Calculated properties

compound  space group  system  observed  functional  remark  average volume per atom [A^3/atom]
HfW2C3  #164  -  -  BEEF-vdW  -  11.1
Fr4KBr5  #87  -  -  r2SCAN+rVV10  -  46.9
TiIr2Au  P4/mmm  -  -  r2SCAN+SOC  -  14.9
IBr3  #2  pressurized to 1 GPa  -  PET-OMAD-S+D3(BJ) (machine-learned potential)  -  29.3
K2CaMgSb2  P-4m2  -  -  r2SCAN+rVV10  -  34.6
PuScSn6  P4/mmm  -  -  r2SCAN meta-GGA  -  25.0
NaTiSn(PO4)3  #161  -  -  r2SCAN meta-GGA  -  13.1
Hf3TiBi2P2  #156  -  -  DFT (PBEsol)  -  20.1
H2InCl5  P1  -  -  PBEsol+D3(BJ)  -  21.8
NaGdW2O8  I-4  -  -  r2SCAN meta-GGA  -  12.9
Ta2V6Ru16ZnGe7  #225  -  -  r2SCAN meta-GGA  -  13.7
DyPtSb  F-43m  -  -  MS0  -  23.3
TlIn4I5  #71  -  -  GAM  -  48.7
SbAlO3  #160  -  -  MACE-MPA-0 (machine-learned potential)  -  12.1
ordered Ge0.75Si0.25O2  #81  -  -  r2SCAN meta-GGA  -  15.6
Sc2ZrRu3  #123  -  -  r2SCAN meta-GGA  -  16.7
MgFe4(PO4)4  #2  -  -  r2SCAN+U  -  11.4
Cu7Fe  Fm-3m  -  -  DFT (PBEsol)  not the ground state  11.4
Mn2Al  #139  -  -  r2SCAN meta-GGA  -  13.5
Rb3AlP2  Ibam  -  -  r2SCAN+rVV10  -  31.2
Th2OsSi3  #69  -  -  r2SCAN meta-GGA  -  20.7
EuGeN2  #122  -  -  r2SCAN meta-GGA  -  14.0
C4H10F4GeS2  #14  pressurized to 6 GPa  C4H10F4GeS2 (P21/c) at ambient pressure: volume = 10.28 Å³/atom (120 K, diffraction)  r2SCAN+D3(BJ)  -  8.3
Zn2SnPbSb4  #82  -  -  SevenNet-l3i5 (machine-learned potential)  -  33.5